Calculated properties

r²SCAN+rVV10 gives cubic iridium palladium silicide (IrPdSi) (No. 216) a cell volume per atom of 14.7 Å3/atom.
r²SCAN+SOC predicts that tetragonal strontium oxide (SrO₂) (No. 139) (-2% uniaxial strain along [100]) has a cell volume per atom of 13.8 Å3/atom. In experiments on unstrained SrO2 (I4/mmm), the volume is 13.76 Å³/atom (diffraction).
DFT (PBEsol) predicts that cubic CaF₂ has a cell volume per atom of 13.3 Å3/atom. In the lab, it shows a volume of 13.59 Å³/atom (diffraction).
r2SCAN meta-GGA predicts that orthorhombic iron silicide (Fe₅Si₃) (No. 65) has a cell volume per atom of 10.4 Å3/atom. Measurements on Fe5Si3 (P63/mcm) find a volume of 11.58 Å³/atom (diffraction).
DFT (PBEsol) gives RuGe4 (P3121) a cell volume per atom of 17.1 Å3/atom.
r2SCAN meta-GGA gives orthorhombic BaPtAs₂O₅ (No. 62) a cell volume per atom of 18.1 Å3/atom.
HSE06 hybrid DFT predicts that orthorhombic tungsten titanium silicide (WTiSi₂) (No. 44) has a cell volume per atom of 14.5 Å3/atom.
r2SCAN meta-GGA gives tetragonal Rb₂TaSCl₅ (No. 107) a cell volume per atom of 28.7 Å3/atom.
PET-OMat-S (machine-learned potential) predicts that hexagonal intermetallic HfBe₂ (No. 191) has a cell volume per atom of 13.1 Å3/atom.
r2SCAN meta-GGA gives hexagonal titanium aluminum tin carbide (Ti₄AlSnC₂) (No. 187) a cell volume per atom of 14.4 Å3/atom.
TM gives cubic palladium silicide (PdSi) (No. 221) a cell volume per atom of 13.8 Å3/atom. Experiment gives PdSi (Pnma) a volume of 14.65 Å³/atom (diffraction).
DFT (PBEsol) predicts that rhombohedral BAl₃Sb₄ (No. 160) has a cell volume per atom of 26.3 Å3/atom.
DFT (PBEsol) predicts that monoclinic lithium sulfide (LiS₂) (No. 14) has a cell volume per atom of 19.1 Å3/atom.
HSE06 hybrid DFT predicts that tetragonal intermetallic NbIr (No. 123) (+1.6% biaxial strain in the (110) plane) has a cell volume per atom of 15.8 Å3/atom. Experiment gives unstrained NbIr (P4/mmm) a volume of 15.66 Å³/atom (diffraction).
DFT (PBEsol) predicts that monoclinic FeSeO (No. 14) has a cell volume per atom of 11.6 Å3/atom.
r²SCAN+rVV10 predicts that PtTe2 (P-3m1) (no spin) has a cell volume per atom of 25.0 Å3/atom. In experiments on PtTe2 (P-3m1), the volume is 24.43 Å³/atom (diffraction).
vdW-DF predicts that Al2In2PAsSb2 (Amm2) has a cell volume per atom of 30.4 Å3/atom.
TM gives trigonal manganese oxide (Mn₆O) (No. 162) a cell volume per atom of 10.0 Å3/atom.
r2SCAN meta-GGA predicts that orthorhombic vanadium nitride (V₃N) (No. 36) has a cell volume per atom of 11.3 Å3/atom.
r²SCAN+U+rVV10 predicts that monoclinic NH₄VO(PO₄)·H₂O (No. 4) has a cell volume per atom of 9.0 Å3/atom. Experiment gives it a volume of 9.38 Å³/atom (298 K, diffraction).
r2SCAN meta-GGA predicts that Co2MnSe4 (Fd-3m) has a cell volume per atom of 18.8 Å3/atom.
PET-OMat-S (machine-learned potential) predicts that monoclinic Ti₂Co₂SiGe (No. 11) (2 + 2 superlattice) has a cell volume per atom of 13.5 Å3/atom.
DFT (PBEsol) predicts that orthorhombic titanium carbide (Ti₆C) (No. 65) has a cell volume per atom of 15.1 Å3/atom.
r2SCAN meta-GGA predicts that rhombohedral GaAl₄P₄Sb (No. 160) has a cell volume per atom of 22.1 Å3/atom.